YAuTe2 (Ima2)
functional: r²SCAN+rVV10
gap slope with pressure: -102 meV/GPa
calculated gap slope with log volume: 4.91 eV
calculated least direct gap slope with log volume: 2.46 eV
hydrostatic bulk modulus: 48.0 GPa

Sr3YRhO6 (R-3c)
functional: r2SCAN
gap slope with pressure: 14.9 meV/GPa
calculated gap slope with log volume: -1.74 eV
calculated least direct gap slope with log volume: -1.93 eV
hydrostatic bulk modulus: 117 GPa

Na10EuSn12 (I-43m)
functional: r2SCAN
gap slope with pressure: 13.1 meV/GPa
calculated gap slope with log volume: -0.31 eV
calculated least direct gap slope with log volume: -0.31 eV
log moment slope with log volume: -0.01
hydrostatic bulk modulus: 23.5 GPa

Sr2PtHfO6 (P21/c)
functional: r2SCAN
gap slope with pressure: 22.3 meV/GPa
calculated gap slope with log volume: -4.03 eV
calculated least direct gap slope with log volume: -4.01 eV
hydrostatic bulk modulus: 181 GPa

BaSb2Se4 (P2_1/c)
functional: r²SCAN+rVV10
gap slope with pressure: -71.1 meV/GPa
calculated gap slope with log volume: 2.17 eV
calculated least direct gap slope with log volume: 1.57 eV
hydrostatic bulk modulus: 30.6 GPa

NaCuZr2F11 (P-1)
functional: r2SCAN
gap slope with pressure: -38.6 meV/GPa
calculated gap slope with log volume: 1.34 eV
log moment slope with log volume: -0.02
hydrostatic bulk modulus: 34.8 GPa

cubic perovskite AgMgF3
functional: r2SCAN
gap slope with pressure: 2.6 meV/GPa
calculated gap slope with log volume: -0.24 eV
calculated least direct gap slope with log volume: -1.32 eV
hydrostatic bulk modulus: 92.9 GPa

FeSi-type RuGe
functional: r2SCAN
gap slope with pressure: 2.7 meV/GPa
calculated gap slope with log volume: -0.50 eV
calculated least direct gap slope with log volume: -1.02 eV
hydrostatic bulk modulus: 186 GPa

Ag2CrO5 (C2/c)
functional: r2SCAN
gap slope with pressure: -20.4 meV/GPa
calculated gap slope with log volume: 1.11 eV
calculated least direct gap slope with log volume: 0.40 eV
log moment slope with log volume: 0.23
hydrostatic bulk modulus: 54.5 GPa

LaAgTeSe (P21/c)
functional: r²SCAN+rVV10
gap slope with pressure: -22.2 meV/GPa
calculated gap slope with log volume: 1.26 eV
calculated least direct gap slope with log volume: 1.26 eV
hydrostatic bulk modulus: 56.6 GPa

TiS2 (P6_3mc)
functional: r²SCAN+rVV10
gap slope with pressure: -42.6 meV/GPa
calculated gap slope with log volume: 1.35 eV
calculated least direct gap slope with log volume: 0.63 eV
hydrostatic bulk modulus: 31.6 GPa
measured: TiS2 (P-3m1): bulk modulus 45.9 GPa

RbAcPdO3 (C2/m)
functional: r2SCAN
gap slope with pressure: -0.3 meV/GPa
calculated gap slope with log volume: 0.02 eV
calculated least direct gap slope with log volume: -1.05 eV
hydrostatic bulk modulus: 65.1 GPa

La2CoPtO6 (R-3)
functional: r²SCAN+U
gap slope with pressure: 4.7 meV/GPa
calculated gap slope with log volume: -0.80 eV
calculated least direct gap slope with log volume: -2.85 eV
log moment slope with log volume: 0.09
hydrostatic bulk modulus: 170 GPa

ordered Cd0.5Zn0.5Se (Pmn2_1)
functional: r²SCAN+rVV10
gap slope with pressure: 46.9 meV/GPa
calculated gap slope with log volume: -2.79 eV
calculated least direct gap slope with log volume: -2.79 eV
hydrostatic bulk modulus: 59.6 GPa

Pb4BiO4(PO4) (P-1)
functional: r²SCAN+rVV10
gap slope with pressure: -33.4 meV/GPa
calculated gap slope with log volume: 1.68 eV
calculated least direct gap slope with log volume: 1.83 eV
hydrostatic bulk modulus: 50.2 GPa

SrSiO3 (P-1)
functional: r2SCAN
gap slope with pressure: 67.1 meV/GPa
calculated gap slope with log volume: -4.78 eV
calculated least direct gap slope with log volume: -4.78 eV
hydrostatic bulk modulus: 71.2 GPa
measured: SrSiO3 (Pm-3m): bulk modulus 211 GPa (diamond-anvil cell P-V data)

Nd2Mo2O7 (I4_1/a)
functional: r²SCAN+U
remark: 4f levels left out; 4f moments left out
gap slope with pressure: -12.4 meV/GPa
calculated gap slope with log volume: 2.37 eV
calculated least direct gap slope with log volume: 1.37 eV
log moment slope with log volume: 0.17
hydrostatic bulk modulus: 191 GPa

Co3CrO8 (C2/m)
functional: r²SCAN+U+rVV10
gap slope with pressure: -7.7 meV/GPa
calculated gap slope with log volume: 0.37 eV
calculated least direct gap slope with log volume: 0.09 eV
log moment slope with log volume: 0.17
hydrostatic bulk modulus: 47.8 GPa

Nb2Ir2GaBi (I-42d)
functional: r2SCAN
gap slope with pressure: -1.4 meV/GPa
calculated gap slope with log volume: 0.24 eV
calculated least direct gap slope with log volume: 0.24 eV
hydrostatic bulk modulus: 177 GPa

cubic perovskite LiBaH3
functional: r2SCAN
gap slope with pressure: 33.2 meV/GPa
calculated gap slope with log volume: -1.30 eV
calculated least direct gap slope with log volume: -0.33 eV
hydrostatic bulk modulus: 39.2 GPa

Ba3ScAl2O8 (C2/m)
functional: r2SCAN
gap slope with pressure: 34.0 meV/GPa
calculated gap slope with log volume: -3.48 eV
calculated least direct gap slope with log volume: -3.86 eV
log moment slope with log volume: 0.16
hydrostatic bulk modulus: 103 GPa

Pb3Zr2TiO9 (Cm)
functional: r2SCAN
gap slope with pressure: 5.4 meV/GPa
calculated gap slope with log volume: -0.64 eV
calculated least direct gap slope with log volume: 1.87 eV
hydrostatic bulk modulus: 119 GPa

Sr2MgP2 (Ibam)
functional: r²SCAN+rVV10
gap slope with pressure: -40.0 meV/GPa
calculated gap slope with log volume: 2.00 eV
calculated least direct gap slope with log volume: 2.00 eV
hydrostatic bulk modulus: 50.1 GPa

akermanite Ca2MgSi2O7
functional: r2SCAN
gap slope with pressure: 40.2 meV/GPa
calculated gap slope with log volume: -3.89 eV
calculated least direct gap slope with log volume: -3.87 eV
hydrostatic bulk modulus: 96.8 GPa
measured: bulk modulus 93.5 GPa (powder, synchrotron X-ray diffraction)